Simulation summary

According to DFT (r2SCAN), RuCu2Al3 in P4/mmm has a distance between the nearest ruthenium and aluminum atoms of 2.54 Å and a distance between the nearest copper and aluminum atoms of 2.57 Å.

At the r²SCAN+D3(BJ) level, LaOH in F4̄3m shows an average high-frequency dielectric constant of 4.498, a static refractive index n(0) averaged over directions of 2.121 and a signed birefringence (nε − nω) of 0.000.

According to DFT (r2SCAN), LaScGa4 in P6/mmm has a lanthanum 5d occupation number per atom of 2.3, a barycentre of the filled part of the La 5d band referenced to the Fermi energy of -2.02 eV, a lanthanum 4f occupation number per atom of 0.1, a barycentre of the filled part of the La 4f band referenced to the Fermi energy of -1.61 eV, a scandium 3d occupation number per atom of 1.9 and a barycentre of the filled part of the Sc 3d band referenced to the Fermi energy of -2.03 eV.

At the DFT (r2SCAN) level, LaNiAgGa₂ intermetallic in P4/nmm shows an imaginary part of the dielectric constant due to interband transitions at 0.5 eV of 85, an imaginary part of the dielectric constant due to interband transitions at 0.75 eV of 55, an imaginary part of the dielectric constant due to interband transitions at 1 eV of 32, an imaginary part of the dielectric constant due to interband transitions at 1.25 eV of 24, an imaginary part of the dielectric constant due to interband transitions at 1.5 eV of 20 and an imaginary part of the dielectric constant due to interband transitions at 2 eV of 14.

According to DD-RSH-CAM, O vacancy in Ca2(Se2O5)(SeO3) in P-1 (site 2i at 0.25 0.07 0.96) (remark: further charges may be stable) has a (2+/+) defect level above the top of the valence band of 2.14 eV, a (2+/+) defect level below the bottom of the conduction band of 4.56 eV, a (+/0) defect level above the top of the valence band of 3.15 eV and a (+/0) defect level below the bottom of the conduction band of 3.55 eV.

According to DFT (r2SCAN), zirconium iron boride (ZrFeB₄) in Cmmm (remark: metallic, and in good metals electrons carry most of the heat) has a Pugh's ductility index (B/G) of 1.10, a longitudinal elastic wave velocity (vl) of 9.10 km s⁻¹, a vt of 5.83 km s⁻¹, a Debye sound velocity vD of 6.40 km s⁻¹, a Debye temperature TD of 923 K and a minimum phonon thermal conductivity of 2.7 W/(m·K).

According to DFT (r2SCAN), SrNiAlSi2 in I-4m2 has a distance between the nearest aluminum and silicon atoms of 2.46 Å, a distance between the nearest nickel and silicon atoms of 2.46 Å and a distance between the nearest strontium and silicon atoms of 3.16 Å.

At the hybrid DFT (HSE06) level, AlNS2Cl4 in Pnma shows a calculated bandgap energy of 3.02 eV.

At the DFT (r2SCAN) level, Y₂CoNi₃ intermetallic in R3̄m shows an yttrium 4d occupation number per atom of 2.4, a barycentre of the filled part of the Y 4d band referenced to the Fermi energy of -2.48 eV, a nickel 3d occupation number per atom of 8.8, a barycentre of the filled part of the Ni 3d band referenced to the Fermi energy of -1.98 eV, a cobalt 3d occupation number per atom of 7.8 and a barycentre of the filled part of the Co 3d band referenced to the Fermi energy of -2.01 eV.

According to DFT (r2SCAN), CaPd₆Au₂ intermetallic in P4₂/mnm has a CIELAB lightness of 79, a CIELAB a* (+ red, − green) of 0.00, a CIE b* of 5 and a CIE 1976 a,b chroma of 5.

According to hybrid DFT (HSE06), Rh (rhodium) in P6₃/mmc has a cell volume per atom of 13.5 A^3/atom. In experiments on Rh (Fm-3m), the volume is 13.75 Å³/atom (diffraction).

According to r²SCAN+rVV10, zinc beryllium iodide (ZnBeI₄) in I222 has a b-axis hole effective mass of 0.88 mₑ, a hole eff. mass (c direction) of 1.0 mₑ and a m*h,a of 1.9 mₑ.

According to PBE0, Cl on O's site next to N on O's site in monoclinic ZrO2 in P21/c (remark: Cl_O–N_O(+6) may not be converged; Cl_O–N_O(+5) may not be converged) has a (6+/5+) defect level above the top of the valence band of 1.20 eV.

According to DFT (r2SCAN), magnesium platinum boride (Mg₂Pt₅B) in I4mm has a ħΩ_p of 4.3 eV, an rms electron speed at EF of 0.55 ×10⁶ m/s, a logarithmic average phonon frequency ω_log of 12 meV, a root-mean-square phonon energy ħω_2 weighted by electron–phonon coupling of 22 meV, a λ⟨ω²⟩ of 100 meV² and a λ-weighted median phonon energy of 10 meV.

At the DFT (r2SCAN) level, the (101̄) surface plane of iron cobalt silicide (FeCoSi₂) in P2₁/m shows a vacuum work function of 4.96 eV.

According to hybrid DFT (HSE06), SO₃ (sulfur trioxide) in R3̄c has a calculated bandgap energy of 3.53 eV.